Simulation summary

glaserite-type rubidium lutetium double phosphate was studied in HSE06, where its theoretical lowest direct bandgap equals 6.74 eV and its theoretical energy gap including spin-orbit interaction equals 6.52 eV.

Within r2SCAN, ScAg2In4 in P4/mmm is found to have an ε2 at 0.5 eV excluding the intraband (Drude) term of 32, an ε2 at 0.75 eV excluding the intraband (Drude) term of 27, an ε2 at 1 eV excluding the intraband (Drude) term of 35, an ε2 at 1.25 eV excluding the intraband (Drude) term of 32, an ε2 at 1.5 eV excluding the intraband (Drude) term of 32 and an ε2 at 2 eV excluding the intraband (Drude) term of 24.

As4 Ni1 Pd3 Ti1 Zr2 in Pm was studied in r2SCAN, where its Ti-site Vzz equals -1.37 ×10²¹ V/m², its Ti quadrupolar asymmetry parameter ηQ equals 0.28, its Ti quadrupolar coupling magnitude equals 8.16 MHz, its highest NQR transition frequency for Ti equals 1.73 MHz, its Ni-site Vzz equals 3.44 ×10²¹ V/m² and its Ni quadrupolar asymmetry parameter ηQ equals 0.31.

Within HSE06, Ni1 Si2 Ta1 in Cmcm (lattice parameters set to ZrNiSi₂ values) is found to have a theoretical energy band gap of 0.0 eV.

Within r2SCAN, the B–Pd exchange defect in B1 Pd3 in Pnma (charge: 0) is found to have a close anti-site pair energy of 5.86 eV.

TaRu3 in P-6m2 was studied in r2SCAN, where its 5d-projected electron count per Ta site in the occupied bands equals 4.0, its centre of gravity of the occupied Ta 5d states with respect to the Fermi energy equals -2.55 eV, its 4d-projected electron count per Ru site in the occupied bands equals 7.2 and its centre of gravity of the occupied Ru 4d states with respect to the Fermi energy equals -3.08 eV.

When Cu2ZnSnS4 (I-42m) is measured, the thermal conductivity is 3 W/(m K) (300 K, measured total conductivity of a poor electrical conductor). Within r2SCAN, Cu2ZnSnS4 in I-42m is found to have a lowest zone-center optical phonon frequency (negative if imaginary) of 75.19 1/cm, a Tr(κL)/3 at room temperature of 9.816 W/m-K, a phonon thermal conductivity κph in the plane normal to c at room temperature of 10.05 W/m-K, a lattice contribution to the c-axis thermal conductivity at room temperature of 9.346 W/m-K and an isotropic average of the lattice thermal conductivity tensor at room temperature in the absence of isotopic disorder of 9.944 W/m-K.

C2 Ho1 W1 in Pnma was studied in r2SCAN, where its intraband plasma frequency equals 3.30 eV, its RMS Fermi velocity equals 4.44 ×10⁵ m/s, its ρ0λ product equals 21.6 ×10⁻¹⁶ Ω m², its minimum plasma energy ħω_p equals 2.54 eV, its maximum plasma frequency equals 3.86 eV and its ρ × λ (best axis) equals 16.9 ×10⁻¹⁶ Ω m².

Se6 Sn1 Sr5 in C2/m was studied in r2SCAN+rVV10, where its lattice vibrational free energy at 50 K equals 20 meV atom⁻¹, its lattice vibrational free energy at 100 K equals 14 meV atom⁻¹, its lattice vibrational free energy at 200 K equals -12 meV atom⁻¹, its lattice vibrational free energy at 298 K equals -50 meV atom⁻¹, its lattice vibrational free energy at 600 K equals -210 meV atom⁻¹ and its lattice vibrational free energy at 1000 K equals -483 meV atom⁻¹.

Within PBEsol, the (0001) face of Mo1 Pd3 Pt3 in P6₃/m (slab thickness = 6.7 Å) is found to have a workfunction of 5.3 eV.

Hf2Se3S in P-3m1 was studied in r2SCAN+rVV10, where its theoretical dE_g^dir/d ln V equals 0.97 eV and its bulk modulus equals 28.3 GPa.

Al2 Au1 Y1 in Cmcm was studied in r2SCAN, where its density of states at the Fermi level with spin-orbit coupling equals 0.26 per eV per atom.

Within PET-OMat-S (machine-learned potential), aluminum diboride (AlB₂) in P6/mmm (-1% [11̄00] uniaxial strain) is found to have an E_strain of 1.393 meV atom⁻¹ and a uniaxial tensile stress (negative in compression) of -5.295 GPa.

Within r2SCAN, Pd6 Pt1 Ti1 in P4/mmm is found to have a Ti-site Vzz of -1.50 ×10²¹ V/m², a Ti quadrupolar asymmetry parameter ηQ of 0.00, a Ti quadrupolar coupling magnitude of 8.94 MHz and a highest NQR transition frequency for Ti of 1.91 MHz.

Au1 F6 Mn1 in C2/c was studied in r2SCAN+U, where its site-averaged Mn spin moment (incl. induced contributions) equals 3 Bohr magnetons and its site-averaged Au spin moment (incl. induced contributions) equals 1 Bohr magnetons.

Cs1 La2 Li1 O4 in Cmcm was studied in r2SCAN, where its c-axis hole effective mass equals 3.0 m_0, its mh* along b equals 7.0 m_0 and its hole effective mass along a equals 9.9 m_0.

CaZrO3 in R3c (at 600 K) was studied in r2SCAN, where its phonon thermal conductivity (κph) equals 4.4 W/m-K, its isotopically pure κph equals 4.4 W/m-K, its phonon thermal conductivity κph in grains of size 100 nm equals 3.4 W/m-K, its lattice thermal diffusivity equals 1.5 mm²/s, its constant-volume heat capacity equals 2.94 MJ/(m³ K) and its heat-capacity-weighted phonon–phonon linewidth in per cent of frequency equals 4.4.

Ag1 Cu6 Zn12 in R3̄ was studied in r2SCAN, where its real part of the dielectric function at 633 nm equals -15 and its imaginary relative permittivity (2nk) at 633 nm equals 20.

BaZn3O4 in P21 was studied in r2SCAN, where its magnetic moment equals 0.0 Bohr magnetons per atom.

Zr3AlN in Cmcm (+3% uniaxial strain along [010], other dimensions held) was studied in r2SCAN+rVV10, where its near-Fermi-level density of states (DOS, window half-width ≈ 0.2 eV) equals 0.535 states/eV per atom, its E_strain equals 10.23 meV atom⁻¹ and its uniaxial tensile stress (negative in compression) equals 6.080 GPa.

Cs1 F2 Fe9 Na1 O24 P6 in P1̄ was studied in r2SCAN+U, where its magnetic moment equals 0.0 Bohr magnetons per atom.

Hf1 Rh1 Si2 in Pnma was studied in r2SCAN, where its volume-specific absorption cross-section σ_abs/V of a small sphere in H₂O (400–700 nm) equals 8.0 μm²/μm³ and its volume-specific absorption cross-section σ_abs/V of a small sphere in H₂O (700–1350 nm) equals 4.4 μm²/μm³.

Within HSE06, the silver interstitial in melt-quenched amorphous SrTiO₃ (avg. over sites) (remark: this method missed its lab check; a learned potential made the glass; often inside a band) is found to have a vertical defect level above Ev, charge state +2 to +3 of -0.50 eV, a +2 → +3 charge transition level below the conduction band bottom, atoms fixed in the relaxed structure of charge state +2 of 5.35 eV, a vertical defect level above Ev, charge state +1 to +2 of -0.24 eV, a +1 → +2 charge transition level below the conduction band bottom, atoms fixed in the relaxed structure of charge state +1 of 5.09 eV, a vertical defect level above Ev, charge state 0 to -1 of 4.87 eV and a 0 → -1 charge transition level below the conduction band bottom, atoms fixed in the relaxed structure of charge state 0 of -0.06 eV.

Cs1 Cu1 Nd1 Te3 in Cmcm was studied in r2SCAN, where its cell volume per atom equals 37 A^3/atom.

Within HSE06+SOC, electrons in ilmenite AgSbO3 in R-3 is found to have a Seebeck coefficient α for a doping density of 1e+18/cm³ at 600 K of -420 uV/K, a Seebeck coefficient α for a doping density of 1e+19/cm³ at 600 K of -228 uV/K and a Seebeck coefficient α for a doping density of 1e+20/cm³ at 600 K of -78 uV/K.

chlorine trifluoride (ClF₃) in Cmc2₁ was studied in r2SCAN+D3(BJ) (remark: doubtful: it relaxed to a cell whose proportions differ from the given one's by over 8%), where its lowest zone-center optical phonon frequency (negative if imaginary) equals 76.29 1/cm.

Within r2SCAN with HSE06 band edges, a magnesium dopant on a copper site in Cu3 Sb4 Y3 in I4̄3d (in the growth regime where the defect forms most readily) is found to have a defect formation enthalpy with the Fermi energy at midgap of 2.12 eV.

Within r2SCAN+rVV10, ZnGaSnSb3 in Imm2 is found to have a cell volume per atom of 30 A^3/atom.

Within r2SCAN+U, Co1 Mg1 O2 in P2₁/m is found to have a hydrostatic pressure coefficient of the energy gap of -11.6 meV/GPa, a theoretical volume deformation potential of the band gap aV of 2.08 eV, a theoretical dE_g^dir/d ln V of 1.84 eV, a d ln M/d ln V of 0.04 and a bulk modulus of 179 GPa.

Ga3 Ni2 Sc2 in C2/m was studied in r2SCAN, where its worst-axis resistivity scaling figure of merit ρ0 × λ equals 25.7 ×10⁻¹⁶ Ω m².

Ni2AgCu2 in I4mm was studied in r2SCAN, where its magnetic moment equals 0.3 Bohr magnetons per atom.

Ba1 Ni4 O8 in R3̄m was studied in GW (G0W0 from HSE06), where its quasiparticle weight at the valence band maximum equals 0.71 and its quasiparticle renormalization factor Z at the CBM equals 0.70.